Computed values

MgPt4CuAl2 (R-3m) by r2SCAN → states at Fermi level with spin-orbit coupling 0.43 per eV per atom, cohesive energy with spin-orbit coupling 4.97 eV/atom
BiGaTeO6 (P312), Bi on Ga's site by r2SCAN with HSE06 band edges (remark: further charges may be stable) → emission width at 300 K (electron capture at charge +2) 0.70 eV
O2Zr (Pnma) by r2SCAN → volume 11 Å³ per atom; vs lab value: O2Zr (P21/c): volume 11.72 Å³/atom (diffraction)
CoO4Sr2 (I4/mmm) by HSE06 → sizes of the largest moments within atomic spheres (Co) 2.61 μB, sizes of the largest moments within atomic spheres (O) 0.10 μB
hP12-B2W (P63/mmc), W-site Ni (Ni_W), 1-in-16 replacement by N12 → density of states within about 0.4 eV of the Fermi level 0.275 states/eV per atom
CuFrMgSe2 (Cmme) by r2SCAN+rVV10 shifted to the HSE06 gap → refractive index at 589 nm (along a) 2.22, refractive index at 589 nm (along b) 2.20, refractive index at 589 nm (along c) 2.25
Cl6CsSnTm (P312) by HSE06 (remark: 4f levels left out) → calculated band gap 4.8 eV
As4BeCdSn2 (I-4), free carriers (electrons) by HSE06+SOC → Seebeck coefficient at 600 K (doping 1e+18 per cm³) -348 μV/K, Seebeck coefficient at 600 K (doping 1e+19 per cm³) -204 μV/K, Seebeck coefficient at 600 K (doping 1e+20 per cm³) -108 μV/K
In2O6SnZn (Ibca), temperature: 300 by HSE06 → lattice thermal conductivity in its best direction at 300 K by the Boltzmann equation in HSE06 5.35 W/(m K), mean lattice thermal conductivity with one isotope of each element at 300 K by the Boltzmann equation in HSE06 5.24 W/(m K), share of the heat-carrying phonons' scattering that is by four-phonon collisions at 300 K by the Boltzmann equation in HSE06 6.9 %, free path beyond which half of the heat is carried at 300 K by the Boltzmann equation in HSE06 60.2 nm, lattice thermal conductivity along a at 300 K by the Boltzmann equation in HSE06 5.11 W/(m K), lattice thermal conductivity along b at 300 K by the Boltzmann equation in HSE06 5.21 W/(m K)
CaCoCrSe6V (P1) by r2SCAN (remark: the magnetic order is undecided) → magnetic moment 0.4 μB per atom
AgCs2F5 (P4/mmm) by r2SCAN → volume 22 Å³ per atom
BaAuCmSe3 (Cmcm) by r2SCAN+rVV10 → calculated least direct gap 1.71 eV